DFT results

crystal	symmetry	method	result	expt.
BN (boron nitride)	Fmm2, orthorhombic	rev-vdW-DF2	volume 9.0 Å³ per atom	BN (F-43m): volume 5.91 Å³/atom (diffraction)
MgZnSe2	P3m1	DFT (LDA)	hole mass (harmonic mean over directions) 0.328 m_e	-
Sr₂Fe₂O₅	Cmmm, orthorhombic	hybrid DFT (HSE06)	volume 12.9 Å³ per atom	Sr2Fe2O5 (Ima2): volume 13.57 Å³/atom (diffraction)
LiAl2	I4/mmm	DFT-PBE	magnetic moment 0.00 μB per atom	-